ZrTiSn (space group P4/nmm) | PET-MAD-S 1.6 (machine-learned potential) | incompressibility: 104 GPa
normal spinel magnesium aluminum oxide, (100) facet | r²SCAN+rVV10 | surface energy σ: 1.59 J m⁻²; vs expt.: MgAl2O4 (spinel, Fd-3m): mean surface energy 1.8 J/m² (surface enthalpy, average over faces, derived indirectly, oxide melt solution calorimetry)
Ag(001)/LiF(001) interface | r²SCAN+rVV10 | metal–substrate distance: 2.86 Å
Bi2O3 (space group P-421c) | HSE06 | calculated band gap Eg: 2.68 eV; vs expt.: optical gap 2.27 eV (from a Tauc plot for an indirect gap, at an unstated temperature, by diffuse reflectance, on a powder)